Calculations on RbScSe2 (space group R-3m, No. 166) with r²SCAN+rVV10 yield a calculated band gap Eg of 1.71 eV. With DFT-PBE, we obtain for Y2C (space group R-3m) a cell volume per atom of 23.0 Å3/atom. In experiments on it, the volume is 22.71 Å³/atom (diffraction). Calculations on Li2Fe2MoO5 (space group Cm) with r²SCAN+U yield a cell volume per atom of 9.8 Å3/atom. With DFT-r2SCAN, we obtain for TiOBr2 (space group Imm2) a cell volume per atom of 23.1 Å3/atom. Calculations on AcBiFe2O6 (space group Pmc21, No. 26) with DFT-HSE06 yield a calculated band gap Eg of 3.85 eV. With DFT-PBEsol, we obtain for ordered Ga0.5In0.5N (space group R-3m, No. 166) a lowest optical-branch frequency at the BZ center (negative for an imaginary mode) of 126.4 cm^-1, a mean κ_lat (T = 300 K) of 4.936 W m-1 K-1, a basal-plane (⊥ c) lattice thermal conductivity at T = 300 K of 4.727 W m-1 K-1, a lattice thermal conductivity in the c direction at 300 K of 5.352 W m-1 K-1 and an average κL at 300 K (isotopically pure) of 4.944 W m-1 K-1. Calculations on Na3O4V (space group I-42m, No. 121) with DFT-r2SCAN yield a density of 2.79 g/cm³, an energy relative to the most stable decomposition products of 51 meV atom⁻¹ and a cohesive energy (E_coh) of 4.70 eV atom⁻¹. Experiment gives Na3O4V (cubic) a density of 2.722 g/cm³. With PBEsol+DMFT at 600 K, paramagnetic, we obtain for NiO7Sr3Ta (space group Cmcm, No. 63) (double counting: following, kelvin: 600) a paramagnetic DFT+DMFT gap of 0.0 eV, a largest dynamically screened local magnetic moment along a single axis in the paramagnetic phase (DMFT) of 1.0 μ_B and a largest instantaneous local magnetic moment along one axis from DMFT of 1.37 μ_B. With rev-vdW-DF2, we obtain for NaNbS2 (space group P63/mmc, No. 194) a density of 4.21 g/cm³ and an energy relative to the most stable decomposition products of -70 meV atom⁻¹. With r²SCAN+rVV10, we obtain for CuSTl (space group P4/nmm, No. 129) a net magnetic moment μ of 0.00 Bohr magnetons per atom. With DFT-r2SCAN, we obtain for K3NaAu2P2 (space group P21/m) an electronic part of the relative permittivity (εel) of 7.04. Calculations on RbTl2(IO3)2I (space group Cm) with DFT-r2SCAN yield a cell volume per atom of 23.2 Å3/atom. Calculations on ordered Mg0.5Zn0.5Se (space group R-3m, No. 166) (-3.6% uniaxial strain parallel to [0001]) with HSE06@PBE yield a calculated smallest direct gap of 1.386 eV. With DFT-r2SCAN, we obtain for delafossite CuLaO2 a cell volume per atom of 18.1 Å3/atom. Experimentally, it has a volume of 18.10 Å³/atom (diffraction). With SevenNet-0+D3(BJ) (machine-learned potential), we obtain for a sheet of AsSbSe2Te (two layers, turned 180°, Se over Se) a binding energy per unit area between the two layers of 0.247 J/m2. Calculations on UTcRuGa (space group F-43m) with DFT-PBE yield a density of 12.48 g/cm³, an energy relative to the most stable decomposition products of 28 meV atom⁻¹, a cohesive energy (E_coh) of 5.87 eV atom⁻¹ and an electronic DOS g(EF) of 1.51 per eV per atom. With PET-OMAD-S (machine-learned potential), we obtain for Sn3SrTe4 (space group Pm-3m, No. 221) a cell volume per atom of 32.5 Å3/atom. With r²SCAN+rVV10, we obtain for ZrCl3 (space group P-1) a calculated direct gap Eg^dir of 0.99 eV. Calculations on Co2HfSi2 (space group I4/mmm, No. 139) with DFT-PBEsol yield a density of states N(E) averaged over approximately EF ± 0.4 eV of 0.554 states/eV per atom, a Voigt–Reuss–Hill shear modulus of 114.7 GPa, a polycrystalline Young's modulus (Hill) of 290.3 GPa, a C11 of 327.7 GPa, a C12 of 140.8 GPa and a C13 of 142.2 GPa. With DFT-r2SCAN, we obtain for BaZn2F6 (space group P-31m) a density of 4.56 g/cm³, an energy relative to the most stable decomposition products of 24 meV atom⁻¹ and a cohesive energy (E_coh) of 4.26 eV atom⁻¹. With B3PW91, we obtain for B1 BaSe a calculated band gap Eg of 3.23 eV. In experiments on it, the band gap is 3.58 eV. With DFT-HSE06, we obtain for Li3NaO4Ti (space group I4/m, No. 87) a calculated direct gap Eg^dir of 6.19 eV. With DFT-PBEsol, we obtain for OSZr (space group P213, No. 198) ((001) biaxial strain, ε = +2.25%) a conduction-band effective mass of 0.96 m0. Calculations on Ca5Hf2N8Ta2 (space group P-3m1, No. 164) with r²SCAN+rVV10 yield a net magnetic moment μ of 0.00 Bohr magnetons per atom. With HSE06@PBE, we obtain for CCaN2 (space group R-3m, No. 166) a calculated band gap Eg of 4.81 eV. Calculations on AgBiLi2Se3 (space group Cc, No. 9) with r²SCAN+rVV10 yield a density of 5.83 g/cm³, an energy relative to the most stable decomposition products of 66 meV atom⁻¹ and a cohesive energy (E_coh) of 3.18 eV atom⁻¹. With DFT-PBEsol, we obtain for AlB2-type B2Sc (space group P6/mmm, No. 191) a ρλ figure of merit for basal-plane transport of 9.116 10⁻¹⁶ Ω m² and a ρλ figure of merit for c-axis transport of 10.95 10⁻¹⁶ Ω m². Calculations on 3C-CSi (space group F-43m, No. 216) (under an applied pressure of 20 GPa) with HSE06@PBE yield a calculated smallest direct gap of 5.876 eV. Experiment gives CSi (3C, F-43m) at ambient pressure a smallest direct gap of 5.8 eV (X5v-X1c critical point transition, assigned with band calculation, reflectivity). Calculations on a freestanding sheet of ordered InSe0.75S0.25 (space group Cm, No. 8) (2 layers thick) with PBE+D3(BJ) yield a cleavage energy Ecl of 0.31 J/m2. Calculations on Mo3Ta (space group Pm-3m, No. 221) with DFT-PBEsol yield a lowest optical-branch frequency at the BZ center (negative for an imaginary mode) of 104.2 cm^-1. Calculations on C2PtRb2 (space group P-3m1, No. 164) ((0001) biaxial strain, ε = -1.5%) with DFT-PBEsol yield a cell volume per atom of 25.0 Å3/atom. When unstrained C2PtRb2 (P-3m1) is measured, the volume is 26.08 Å³/atom (diffraction). Calculations on InKTe2 (space group I4/mcm, No. 140) (constrained to the TlInTe2 lattice) with DFT-PBEsol yield an average nearest-neighbour interatomic distance of 2.999 Å and a mean distance d_avg of the 10 nearest atoms from the K site of 3.558 Å.